Simulation summary

At the r2SCAN+rVV10 level, As4CdIn4S in R3m, No. 160 shows an occupied As 4s band center relative to the valence band maximum of -10.67 eV, an As 4p PDOS per atom integrated over occupied states of 3.8, an occupied As 4p band center relative to the valence band maximum of -2.57 eV, a S 3p PDOS per atom integrated over occupied states of 5.0 and an occupied S 3p band center relative to the valence band maximum of -3.30 eV.

According to DFT-HSE06, H(i) in BiSe3Y in P21/m, No. 11 has an ε(+/−) − Ev of 1.39 eV and an Ec − ε(+/−) of 0.53 eV.

According to r2SCAN+U shifted to the HSE06 gap, Ba2F11Mn2Rb in I4/mmm, No. 139 has a threshold energy for direct absorption of 1 per micrometer of 3.75 eV, a calculated absorption edge offset above Eg of 0.09 eV, a threshold energy for direct absorption of 10 per micrometer of 6.64 eV, a direct-transition absorption coefficient α(589 nm) of 0.00 per μm and a photovoltaic efficiency limit of a 0.5 μm film from direct optical transitions of 0.4 %.

According to DFT-r2SCAN, AsLi2PZn2 in Cm, No. 8 has an E_form of -0.60 eV per atom.

At the PET-OMAD-S+D3(BJ) (machine-learned potential) level, AsSYZn in R-3m, No. 166 (using the YZnPS cell parameters) shows a lowest optical phonon frequency at Γ (imaginary shown as negative) of 46.79 cm^-1.

At the DFT-HSE06 level, Cl6IrNi in P-31c, No. 163 shows a calculated min. direct gap of 0.69 eV.

At the DFT-HSE06 level, Si(Sb) in F12Sb2Sr in P-1, No. 2 (remark: further charges may be stable) shows an ε(0/−) − Ev of 2.46 eV and an Ec − ε(0/−) of 4.78 eV.

According to r2SCAN+rVV10, Br4Cs2I2Tc in I4/mmm, No. 139 has a magnetic moment of 0.00 μ_B/atom.

According to r2SCAN+rVV10, CaPb2US6 in P21/c has an E_hull of 69 meV per atom, an E_coh per atom of 4.54 eV per atom, a calculated density of 5.83 g/cc and a formation energy per atom including spin-orbit coupling of -1.219 eV per atom.

At the DFT-HSE06 level, Ba3O9PbZr2 in P-3m1, No. 164 shows a calculated min. direct gap of 4.66 eV, a calculated Eg^SOC of 4.43 eV and a calculated direct band gap with SOC of 4.69 eV.

At the DFT-r2SCAN level, Cr2IrRh5 in Amm2, No. 38 shows a mean Bader basin volume V_Bader of Cr of 9.4 Å3, a mean Bader basin volume V_Bader of Rh of 14.6 Å3 and a mean Bader basin volume V_Bader of Ir of 16.6 Å3.

At the DFT-r2SCAN level, SrVMnP2 in I-4m2 shows an E_form of -1.00 eV per atom.

At the r2SCAN with spin–orbit coupling level, Bi2Ni4Sb2Ti3 in I-42m, No. 121 shows a valence-band spin splitting Δv of 27 meV, an α (VB spin splitting) of 0.43 eV Å and a spin-orbit-induced spin splitting in the conduction band of 6 meV.

At the DFT-r2SCAN level, BaGePtZn2 in I4mm, No. 107 shows a ρλ figure of merit along the worst transport axis of 18.7 ×10⁻¹⁶ Ω m².

According to r2SCAN+rVV10, AgAlSe2 in P-4m2 (at 300 K) has a median group velocity vg of the heat carriers in the most thermally resistive direction of 1.2 km s⁻¹ and a median lifetime of heat-carrying phonons along the direction of lowest thermal conductivity of 3.4 ps.

At the HSE06+D3 level, hexagonal GaS shows a volume of 20.9 Å3/atom. In experiments on GaS (P63/mmc), the volume is 21.57 Å³/atom (diffraction).

According to DFT-r2SCAN, AgIr2Mg3Y3 in P-62m, No. 189 has a ρλ figure of merit along the worst transport axis of 30.3 ×10⁻¹⁶ Ω m².

According to DFT-r2SCAN, LuRh3C in Pm-3m has a CIE 1976 lightness of 79, a redness (a*) of -7, a CIELAB b* (+ yellow, − blue) of 2 and a chroma C* of 7.

At the MACE-MPA-0 (machine-learned potential) level, FeNNi2Pd in P4/mmm, No. 123 shows a volume of 11.0 Å3/atom.

According to r2SCAN+rVV10, Br6I2NpRb in P-1, No. 2 has a maximum local spin magnetic moment μ_spin within a sphere of 2.40 Bohr magnetons.

According to DFT-r2SCAN, AlGaHf6N in F-43m, No. 216 has a calculated density of 11.90 g/cc, a mean nearest-neighbour distance of 2.411 Å, a lattice parameter a of 8.704 Å and a mean bond length between the Al site and its 12 nearest neighbours of 3.077 Å.

According to r2SCAN with HSE06's shift, 90.1SiO2-9.9P2O5 glass (mol%) (remark: a learned potential made the glass) has a calculated Tauc band gap of 7.848 eV and a n (λ = 633 nm) of 1.483.

According to DFT-r2SCAN, Ba2W2N5 in C2/m has a real part ε1 of the complex permittivity for 633 nm light of 9.0 and an optical dielectric constant (imaginary part, 633 nm) of 4.0.

According to DFT-r2SCAN, Na2CdGe2S6 in Cc has an εs of 8.2.

According to r2SCAN+rVV10, Te6TiZr2 (10-1) in C2/m, No. 12 (terminated by Te over Zr) has an outward relaxation of surface Te atoms relative to the slab center of -0.07 Å.

According to DFT-r2SCAN, AuBaF4 in I4/mcm, No. 140 has a shear modulus of 14.6 GPa, an elastic modulus of 40.4 GPa, a transverse contraction ratio of 0.38, a calculated density of 6.27 g/cc, a bulk modulus (K) of 56.6 GPa and a universal anisotropy factor AU of 0.53.

According to DFT-HSE06, HgAs in R-3m has a calculated min. direct gap of 0.91 eV, a calculated Eg^SOC of 0.16 eV and a calculated direct band gap with SOC of 0.85 eV.

At the DFT-r2SCAN level, Li3Sb2Yb in P-3m1, No. 164 shows a size of the spin moment per ytterbium atom with spin-orbit interaction included of 0.30 Bohr magnetons.

At the PBEsol with spin–orbit coupling level, AsTe in Fm-3m, No. 225 shows a ΔSC of 1.1 meV, a relative spread of the superconducting gap of 33 %, a London penetration depth λL of 25 nm, a SC coherence length (ξ) of 150 nm, a γ (with electron-phonon mass enhancement) of 4.5 mJ/(K² mol of formula units) and a density of states at the Fermi level for both spins of 0.50 per eV per atom.

According to DFT-r2SCAN, B32 CdLi has a mean formation energy of a set of vacancies of 0.81 eV.

At the PET-OMat-S+D3(BJ) (machine-learned potential) level, C4GeSi4Sn in I-4, No. 82 (-0.75% [001] uniaxial strain) shows a volume of 13.0 Å3/atom.

At the DFT-r2SCAN level, N7P3Sc2 in P-421m, No. 113 (300 K) shows a median phonon MFP for thermal transport of 55 nm, a median vg (heat carriers) of 5.7 km s⁻¹ and a median lifetime of heat-carrying phonons of 11 ps.